Compound; Symmetry; Case; Method; Remark; Result; experiment
Al2B4N5As; R3, no. 146; -; DFT-r2SCAN; -; "lowest q = 0 optical phonon frequency ν_opt (minus sign if imaginary) 226.2 cm⁻¹; directionally averaged linear coefficient of thermal expansion (CTE) at room temperature 3.604 10⁻⁶/K; Grüneisen parameter at room temperature 0.890; C_P(T = 300 K) 162.7 J/(mol K); S(298.15 K) 104.03 J/(mol K)"; -
HfOS; P213; -; DFT-r2SCAN; -; "molar heat capacity at constant volume at 50 K 10.8 J/(mol K); molar heat capacity at constant volume at 100 K 28.8 J/(mol K); molar heat capacity at constant volume at 200 K 51.6 J/(mol K); molar heat capacity at constant volume at 298 K 61.8 J/(mol K); molar heat capacity at constant volume at 600 K 71.1 J/(mol K); molar heat capacity at constant volume at 1000 K 73.5 J/(mol K)"; -
Co4Rh(110); I4/mmm, no. 139; 3.6 Å film; PBEsol+DMFT; -; linear specific heat coefficient γ 199.15 mJ/(mol K²); -
ZnPtNb2; Pmmm, no. 47; -; DFT-r2SCAN; -; "ΔE_hull 77 meV per atom; cohesive energy E_c 5.41 eV atom⁻¹; D(E_F) 0.60 per eV per atom; γ_band 5.64 mJ/(mol K²); mass per unit volume 11.56 g/cc; formation enthalpy with spin-orbit coupling -0.405 eV atom⁻¹"; -
CdSrO2; R-3m, no. 166; -; DFT-r2SCAN; -; S(298.15 K) 108.72 J/(mol K); -
Mg3N2; P63/mmc, no. 194; -; DFT-r2SCAN; -; "lowest q = 0 optical phonon frequency ν_opt (minus sign if imaginary) 144.1 cm⁻¹; directionally averaged linear coefficient of thermal expansion (CTE) at room temperature 7.615 10⁻⁶/K; α_⊥c(300 K) 8.509 10⁻⁶/K; linear thermal expansivity along c at room temperature 5.826 10⁻⁶/K; Grüneisen parameter at room temperature 1.102; C_P(T = 300 K) 93.25 J/(mol K)"; Mg3N2 (Ia-3): linear thermal expansion coefficient 11.4 10⁻⁶/K (film, 100 nm, 300 to 900 K, X-ray diffraction), heat capacity 105 J/(mol K) (298 K)
PdCuP; P4/nmm, no. 129; -; PBEsol+DMFT; -; linear specific heat coefficient γ 4.182 mJ/(mol K²); -
In2Ru; Fddd, no. 70; -; PBEsol+DMFT; -; linear specific heat coefficient γ 0.633 mJ/(mol K²); -
RbVO8I2; P-1, no. 2; -; DFT-r2SCAN; -; "vibrational contribution to the entropy at 50 K 42 J/(mol K); vibrational contribution to the entropy at 100 K 107 J/(mol K); vibrational contribution to the entropy at 200 K 216 J/(mol K); vibrational contribution to the entropy at 298 K 300 J/(mol K); vibrational contribution to the entropy at 600 K 478 J/(mol K); vibrational contribution to the entropy at 1000 K 623 J/(mol K)"; -
Co6Ti4ScLu; I4/mmm, no. 139; at 2.5 GPa; PBEsol+DMFT; -; linear specific heat coefficient γ 50.80 mJ/(mol K²); -
OsCr2TlO8; Cmmm, no. 65; -; r2SCAN+U; -; "ΔE_hull 110 meV per atom; D(E_F) 0.31 per eV per atom; γ_band 8.6 mJ/(mol K²); mass per unit volume 7.84 g/cc; formation enthalpy with spin-orbit coupling -1.521 eV atom⁻¹"; -
Au2RhSc; P4/mmm, no. 123; -3% uniaxial strain along [110]; PBEsol+DMFT; -; linear specific heat coefficient γ 1.100 mJ/(mol K²); -
InRu2Y3; P4/mmm, no. 123; +1% biaxial strain in the (110) plane; PBEsol+DMFT; -; linear specific heat coefficient γ 8.274 mJ/(mol K²); -
Hf7Co2Bi2; Imm2; -; DFT-r2SCAN; -; "ΔE_hull 71 meV per atom; cohesive energy E_c 5.55 eV atom⁻¹; D(E_F) 0.74 per eV per atom; γ_band 19.2 mJ/(mol K²); mass per unit volume 12.87 g/cc; formation enthalpy with spin-orbit coupling -0.220 eV atom⁻¹"; -
SrCN2; C2/m; -; DFT-PBEsol; -; "directionally averaged linear coefficient of thermal expansion (CTE) at room temperature 8.330 10⁻⁶/K; Grüneisen parameter at room temperature 0.865; C_P(T = 300 K) 70.92 J/(mol K); S(298.15 K) 86.20 J/(mol K)"; -
Zn8Nb3Zr; P3m1, no. 156; -; DFT-r2SCAN; -; "ΔE_hull 24 meV per atom; cohesive energy E_c 3.31 eV atom⁻¹; D(E_F) 0.47 per eV per atom; γ_band 13.4 mJ/(mol K²); mass per unit volume 8.13 g/cc"; -
CaRuBN; P4/nmm; -; DFT-r2SCAN; -; "ΔE_hull 102 meV per atom; cohesive energy E_c 5.63 eV atom⁻¹; D(E_F) 0.40 per eV per atom; γ_band 3.80 mJ/(mol K²); mass per unit volume 5.32 g/cc"; -
Tl2SeS; Fmmm, no. 69; -; r2SCAN+rVV10, harmonic; -; "ω_upper/ω_lower of the lowest phonon gap (r2SCAN, 1 if none) 1.09; zero-point energy E_ZP from r2SCAN phonons 20.0 meV per atom; S_vib(298 K, r2SCAN) 197.2 J/(mol K)"; -
amorphous BAlBaOx (B:Al:Ba = 66:24:10); -; -; r2SCAN+rVV10; a learned potential made the glass; "lattice vibrational entropy at room temperature 1.76 k_B per atom; ZPE 114 meV per atom"; -
Zn6PtSr2; P-3m1, no. 164; -; DFT-r2SCAN; -; "ΔE_hull 80 meV per atom; cohesive energy E_c 2.36 eV atom⁻¹; D(E_F) 0.38 per eV per atom; γ_band 8.10 mJ/(mol K²); mass per unit volume 7.20 g/cc; formation enthalpy with spin-orbit coupling -0.347 eV atom⁻¹"; -
amorphous SiC (atomic ratio Si:C = 6:94, ρ = 2.103 g/cm³); -; -; r2SCAN+rVV10; a learned potential made the glass; "lattice vibrational entropy at room temperature 0.826 k_B per atom; ZPE 152 meV per atom"; -
MgTl2Cs3Br9; P-3m1, no. 164; -; r2SCAN+rVV10; -; "ΔE_hull 45 meV per atom; cohesive energy E_c 2.94 eV atom⁻¹; D(E_F) 0.04 per eV per atom; γ_band 1.3 mJ/(mol K²); mass per unit volume 4.86 g/cc; formation enthalpy with spin-orbit coupling -1.443 eV atom⁻¹"; -
WB2; R-3m, no. 166; -; PET-OMAD-S (machine-learned potential); -; S(298.15 K) 44.16 J/(mol K); -
AlAg2Ti; Fm-3m, no. 225; -; PBEsol+DMFT; -; linear specific heat coefficient γ 6.076 mJ/(mol K²); -
Nb2Ti2CN3(110); P4mm, no. 99; 4.3 Å film; PBEsol+DMFT; -; linear specific heat coefficient γ 15.904 mJ/(mol K²); -
CaLaAuGe; F-43m; -; DFT-r2SCAN; -; "ΔE_hull 54 meV per atom; cohesive energy E_c 4.19 eV atom⁻¹; D(E_F) 0.11 per eV per atom; γ_band 1.00 mJ/(mol K²); mass per unit volume 7.33 g/cc; formation enthalpy with spin-orbit coupling -0.856 eV atom⁻¹"; -
ilmenite-type TiZnO3; -; -; harmonic phonons in HSE06 (as a correction to r2SCAN's); -; "phonon entropy at 298 K calculated with the HSE06 hybrid functional 91.5 J/(mol K); lattice heat capacity at 298 K from HSE06 harmonic phonons 95.0 J/(mol K); HSE06 ratio of the top to the bottom of the first phonon gap (1 if gapless) 1; highest zone-centre mode wavenumber from HSE06 neglecting LO/TO splitting 719 cm⁻¹; HSE06 imaginary soft-mode frequency (most negative value, 0 if none) 0 cm⁻¹; lowest ω_opt(Γ) from HSE06 (< 0 if imaginary) 134 cm⁻¹"; standard entropy 95 J/(mol K) (298 K)
V2Sr3Se7; I4/mmm, no. 139; -; PBEsol+DMFT; -; linear specific heat coefficient γ 86.78 mJ/(mol K²); -
amorphous Ge28Ga17Se55; -; -; r2SCAN+rVV10; a learned potential made the glass; "lattice vibrational entropy at room temperature 4.71 k_B per atom; ZPE 27.2 meV per atom"; -
MgZn2Ga7; Cmmm; -; DFT-r2SCAN; -; "ΔE_hull 128 meV per atom; cohesive energy E_c 2.38 eV atom⁻¹; D(E_F) 0.32 per eV per atom; γ_band 7.5 mJ/(mol K²); mass per unit volume 5.68 g/cc"; -
Rh5FeMg2Si2; P4/mbm, no. 127; -; DFT-r2SCAN; -; "ΔE_hull 74 meV per atom; cohesive energy E_c 5.10 eV atom⁻¹; D(E_F) 0.24 per eV per atom; γ_band 5.7 mJ/(mol K²); mass per unit volume 7.74 g/cc"; -
Al6As5N; P31m; -; PET-OMAD-S (machine-learned potential); -; "directionally averaged linear coefficient of thermal expansion (CTE) at room temperature 4.619 10⁻⁶/K; Grüneisen parameter at room temperature 0.630; C_P(T = 300 K) 256.7 J/(mol K); S(298.15 K) 304.9 J/(mol K)"; -